Calculated properties

Calculations on rhombohedral cadmium(II) chloride (CdCl2) [R-3m, No. 166] with r2SCAN+rVV10 yield an isochoric heat capacity (50 K) of 25.8 J/(mol K), an isochoric heat capacity (100 K) of 50.7 J/(mol K), an isochoric heat capacity (200 K) of 66.9 J/(mol K), an isochoric heat capacity (298 K) of 71.1 J/(mol K), an isochoric heat capacity (600 K) of 73.8 J/(mol K) and an isochoric heat capacity (1000 K) of 74.4 J/(mol K). When it is measured, the heat capacity is 74.7 J/(mol K) (298.15 K, evaluated compilation). With DFT (r2SCAN), we obtain for Ti6FeGe2 [P-62m] an energy above hull of 47 meV/atom, a cohesive energy of 4.95 eV/atom, a states at Fermi level of 0.77 per eV per atom, an unenhanced Sommerfeld coefficient of 16.29 mJ/(mol K²) and a density of 5.77 g/cm³. With first-order quasi-harmonic phonons in HSE06 (with r2SCAN's k-mesh correction), we obtain for rhombohedral cadmium carbodiimide (CdCN2) [R-3m, No. 166] a Reuss bulk modulus at 300 K by HSE06 of 82.3 GPa, a mean linear thermal expansion from 300 to 1000 K by HSE06 of 13.3 10⁻⁶/K, a mean linear thermal expansion at 300 K by HSE06 of 12.4 10⁻⁶/K, a mean Grüneisen parameter at 300 K by HSE06 of 1.48, a heat capacity at constant pressure at 300 K by HSE06 of 70.4 J/(mol K) and a thermal pressure coefficient at 300 K by HSE06 of 3.15 MPa/K. Calculations on trigonal Zn2SrP2 [P-3m1, No. 164] with PET-OMAD-S (machine-learned potential) yield a lowest optical phonon at the zone centre (negative if imaginary) of 86.93 cm⁻¹, a mean linear thermal expansion coefficient at 300 K of 11.66 10⁻⁶/K, a thermal expansion coefficient across the c axis at 300 K of 16.50 10⁻⁶/K, a thermal expansion coefficient along the c axis at 300 K of 1.988 10⁻⁶/K, a mean Grüneisen parameter at 300 K of 1.236 and a heat capacity at constant pressure at 300 K of 117.05 J/(mol K).